compound	symmetry	system	method	remark	result	observed
Al3N2P	P3m1	-	DFT (PBEsol)	-	lowest zone-center optical phonon frequency (negative if imaginary) 114.7 cm-1; ρph(300 K) in the ab plane 41.11 μΩ-cm; phonon-limited resistivity along the c axis at 300 K 56.22 μΩ-cm; electronic MFP λe (T = 300 K) 9.274 nm	-
SrLaAl4	Immm, orthorhombic	-	DFT (r2SCAN)	-	magnetization M 0.00 μ_B/atom	-
B1 calcium sulfide	-	+1.6% biaxial strain in the (111) plane	PET-OMat-S (machine-learned potential)	-	Tr(κL)/3 at 300 K 18.22 W/mK; lattice thermal conductivity perpendicular to the c axis at 300 K 18.11 W/mK; κL,c(300 K) 18.45 W/mK; average lattice thermal conductivity of the isotopically pure crystal at 300 K 19.30 W/mK	-
SrPt2Al2	I4/mmm, tetragonal	wavelength: 633, thickness: 10	PBEsol, for the best-conducting or the mean polarisation	-	energy ħω_pl of the lowest plasma resonance (highest-conductivity or mean polarisation) 14.46 eV	-
B1 calcium selenide	-	+2.25% uniaxial strain along [001], other dimensions held	GLLB-SC	-	calculated bandgap energy 4.07 eV	unstrained CaSe (Fm-3m): band gap 3.85 eV
Zr2RuCd	P4/mmm, tetragonal	-	DFT (r2SCAN)	-	modulus of rigidity (G) 45 GPa; Young's modulus E 122 GPa	-
Li2AlMoO4	Cmc21, orthorhombic	-	r2SCAN+U	-	calculated bandgap energy 1.68 eV	-
rock-salt rubidium fluoride	Fm-3m, cubic	-	GW (G0W0 from PBE)	-	calculated bandgap energy 9.01 eV	band gap 10.3 eV
Rb2PtC2	P-3m1, trigonal	-	DFT (PBEsol)	-	me* 0.27 m_0	-
CaAlTcO6	F-43m, cubic	-	DFT (r2SCAN)	-	volume 11.5 Å3/atom	-
Sr2La2Sb3	I-4, tetragonal	-	DFT (r2SCAN)	-	E_form -1.32 eV/atom	-
TlAuP2	R3m, rhombohedral	-	PBE+D4	-	lowest zone-center optical phonon frequency (negative if imaginary) 28.40 cm-1	-
Ba2ZnN2	I4/mmm, tetragonal	-	TPSS	-	calculated direct band gap 0.568 eV	-
Ti2Ag	I4/mmm, tetragonal	-1.5% biaxial strain in the (001) plane	DFT (PBEsol)	-	lattice constant a 2.856 Å; c lattice constant 12.11 Å; density ρ 6.843 g/cc; avg. NN distance rNN 2.797 Å; min. Ti–1NN distance 2.768 Å; perpendicular strain ε⊥ along the (001) normal 2.252 %	unstrained Ti2Ag (MoSi2 type (C11b), I4/mmm): a = 2.96, c = 11.85 Å (converted to the accepted unit cell)
Na2Sn2I3Br3	R3, rhombohedral	-	r2SCAN+rVV10	-	density ρ 4.22 g/cc; formation energy with respect to competing phases 62 meV atom⁻¹; E_coh 2.82 eV/atom	-
ScCuSi	Pnma, orthorhombic	-	r2SCAN+rVV10	-	bandwidth of hyperbolic dispersion 0.00 eV; C*ab 5; perceptual lightness L* 76; colour coordinate a* -1; colour coordinate b* 5; minimum ħω_p over polarizations 1.57 eV	-
La2Th3N4	R-3m	-	DFT (r2SCAN)	-	density ρ 9.35 g/cc; formation energy with respect to competing phases 35 meV atom⁻¹; E_coh 6.47 eV/atom; DOS at EF 0.55 per eV per atom	-
HgTlSi7As	P3m1, trigonal	-	r2SCAN+rVV10	-	density ρ 4.90 g/cc; formation energy with respect to competing phases 85 meV atom⁻¹; E_coh 3.93 eV/atom; DOS at EF 0.07 per eV per atom	-
tungsten disulfide (WS2)	-	2D sheet	revPBE	-	calculated direct band gap 1.934 eV	-
K3CrMn2P3	Cmme, orthorhombic	-	DFT (r2SCAN)	-	density ρ 3.01 g/cc; E_coh 3.12 eV/atom; DOS at EF 0.169 per eV per atom	-
zinc-blende boron arsenide	-	at 16 GPa	DFT (PBEsol)	-	calculated direct band gap 3.389 eV	BAs (F-43m) at ambient pressure: smallest direct gap 4.12 eV (298 K, ellipsometry)
potassium alanate (KAlH4)	I41/amd, tetragonal	-	hybrid DFT (HSE06)	-	volume 15.6 Å3/atom	KAlH4 (I41/a): volume 15.62 Å³/atom (diffraction)
RaGa2Te4	I-4, tetragonal	-	r2SCAN+rVV10	-	calculated bandgap energy 1.93 eV	-
ScCuSn	P63mc	-	DFT (r2SCAN)	-	volume 19.1 Å3/atom	-
Mn2AsCl	P-3m1, trigonal	-	r2SCAN+U+rVV10	-	density ρ 3.84 g/cc; DOS at EF 0.031 per eV per atom	-
Ba2Mn2SbAsF2	P4mm	-	DFT (r2SCAN)	-	density ρ 5.52 g/cc; formation energy with respect to competing phases 8 meV atom⁻¹; E_coh 4.36 eV/atom	-
ZrTi3Fe8	P-4m2, tetragonal	double counting: fixed, kelvin: 600	PBEsol+DMFT at 600 K with a fixed double counting	-	relative DMFT spectral weight of the magnetic ions at the poorer gap edge (taken as 0 for no gap or a gap set by a wide band) 0.0 %	-
GaAl4P2Sb3	Cm, monoclinic	arsenic-on-phosphorus substitution (site 1 of 2), 1 in 6	HSE06@PBE	-	calculated width of the largest electronic gap close to EF 0.912 eV; calculated HOMO-LUMO energy gap ΔEHL 0.912 eV	-
lithium calcium germanate (Li2CaGeO4)	Pc, monoclinic	-	DFT (r2SCAN)	-	magnetization M 0.00 μ_B/atom	-
Li3Cr2O5	P1, triclinic	-	r2SCAN+U	-	density ρ 4.05 g/cc; formation energy with respect to competing phases 28 meV atom⁻¹	-
Li2PdAg2	R-3m	-	DFT (r2SCAN)	-	E_form -0.22 eV/atom	-
NdSbTe	P4/nmm, tetragonal	-	r2SCAN+rVV10	4f levels left out	calculated bandgap energy 0.00 eV	-